With HSE06+D3(BJ), we obtain for 1T-VTe2 in P-3m1 (-3% biaxial strain in the (0001) plane) a V/N of 23 Å³/atom. Measurements on unstrained VTe2 (C2/m) find a volume of 24.47 Å³/atom (diffraction).
Calculations on Pt4TaCa2Ge3 in P-4m2, #115 with r²SCAN yield a density of states at the Fermi level with spin-orbit coupling of 0.62 per eV per atom.
With r²SCAN, we obtain for RhCrAlO6 in P4_2nm, #102 (at 600 K) a lattice thermal conductivity along the a axis within a single 100 nm grain of 5.8 W/(m·K), a κ_L ∥ b (within one 100 nm grain) of 5.8 W/(m·K) and a κ_L along c in a single 100 nm grain of 6.9 W/(m·K).
Calculations on Sn3MoV12 in Pmmm, #47 with r²SCAN yield a highest spin moment in any atom-centred sphere of 0.91 μ_B.